27R-SiC in R3m, +2% uniaxial strain along [0001] / PBEsol (remark: without LO-TO splitting) / highest zone-center phonon frequency: 909 cm⁻¹ [measured: unstrained SiC (3-layer polytype, F-43m): highest zone-centre phonon 795 cm⁻¹ (Raman)]
monoclinic CdZn$_3$S$_3$Te in Cm, #8, uniaxial strain ε = -1.5% along [100] / PET-OMAD-S (machine-learned potential) (remark: without LO-TO splitting) / highest zone-center phonon frequency: 306 cm⁻¹
trigonal Cd$_4$Se$_3$Te in P3m1, #156 / r2SCAN (remark: without LO-TO splitting) / highest zone-center phonon frequency: 193 cm⁻¹
trigonal In$_2$Al$_4$P$_3$As$_3$ in P3m1, #156, biaxially strained by +2% in the (0001) plane / r2SCAN (remark: without LO-TO splitting) / highest zone-center phonon frequency: 453 cm⁻¹
In2Ga2Al3N7 in R3m / r2SCAN (remark: without LO-TO splitting) / highest zone-center phonon frequency: 844 cm⁻¹
Fe4Al3 in I4/mmm / r2SCAN (remark: without LO-TO splitting) / highest zone-center phonon frequency: 372 cm⁻¹
rhombohedral TiNbC$_2$ in R3m, #160, in the TiCrC$_2$ lattice / PBEsol (remark: without LO-TO splitting) / highest zone-center phonon frequency: 870 cm⁻¹
monoclinic Sr$_4$AsPBr$_2$ in P2/m, #10 / r2SCAN+rVV10 (remark: without LO-TO splitting) / highest zone-center phonon frequency: 245 cm⁻¹
RbAgPtF6 in P312 / PET-MAD-S 1.6+D3(BJ) (machine-learned potential) (remark: without LO-TO splitting) / highest zone-center phonon frequency: 592 cm⁻¹
trigonal NiRuTeO$_6$ in P-31c, #163 / r2SCAN+U (remark: has imaginary modes; without LO-TO splitting) / highest zone-center phonon frequency: 697 cm⁻¹
tetragonal La$_2$Zn$_2$PSbO$_2$ in P4mm, #99, uniaxial strain ε = -1.5% along [100] / PBEsol (remark: without LO-TO splitting) / highest zone-center phonon frequency: 427 cm⁻¹
Y2Mn2Ga2B in C2/m / PBEsol (remark: without LO-TO splitting) / highest zone-center phonon frequency: 581 cm⁻¹
tetragonal Ba$_3$Sc$_2$O$_7$ in I4/mmm, #139 / r2SCAN (remark: without LO-TO splitting) / highest zone-center phonon frequency: 513 cm⁻¹
Lu2CuB4O10 in P2_1/c / r2SCAN (remark: without LO-TO splitting) / highest zone-center phonon frequency: 1122 cm⁻¹
In4PbS3 in I4/mmm / PET-MAD-S 1.6 (machine-learned potential) (remark: without LO-TO splitting) / highest zone-center phonon frequency: 191 cm⁻¹
Zr3GaN in Cmcm / PET-OMAD-S (machine-learned potential) (remark: without LO-TO splitting) / highest zone-center phonon frequency: 515 cm⁻¹
Heusler NbRu2Ga in Fm-3m / SevenNet-l3i5 (machine-learned potential) (remark: without LO-TO splitting) / highest zone-center phonon frequency: 207 cm⁻¹
orthorhombic Zr$_2$WRu$_3$Si$_3$ in Amm2, #38 / MACE-MPA-0 (machine-learned potential) (remark: without LO-TO splitting) / highest zone-center phonon frequency: 402 cm⁻¹
Cs2AuAs in Cmcm, at 8 GPa / r2SCAN (remark: without LO-TO splitting) / highest zone-center phonon frequency: 242 cm⁻¹
cubic Sc$_6$SiGeC$_2$ in Fm-3m, #225 / SevenNet-0 (machine-learned potential) (remark: without LO-TO splitting) / highest zone-center phonon frequency: 569 cm⁻¹
cubic Ti$_6$PdPb in Pm-3, #200 / PBEsol (remark: without LO-TO splitting) / highest zone-center phonon frequency: 319 cm⁻¹
monoclinic C$_{28}$H$_{18}$N$_2$O$_2$ in P2$_1$/c, #14 / r2SCAN+D3(BJ) (remark: without LO-TO splitting) / highest zone-center phonon frequency: 3551 cm⁻¹ [measured: highest zone-centre phonon 3376 cm⁻¹ (powder, infrared absorption in KBr)]
ilmenite-type MnGeO$_3$ in R-3, #148 / rigid-ion Morse (force field) (remark: without LO-TO splitting) / highest zone-center phonon frequency: 851 cm⁻¹
alpha-PbO2-type SnO$_2$ in Pbcn, #60, biaxially strained by +1.6% in the (001) plane / r2SCAN (remark: without LO-TO splitting) / highest zone-center phonon frequency: 720 cm⁻¹ [measured: unstrained SnO2 (P42/mnm): highest zone-centre phonon 781 cm⁻¹ (Raman)]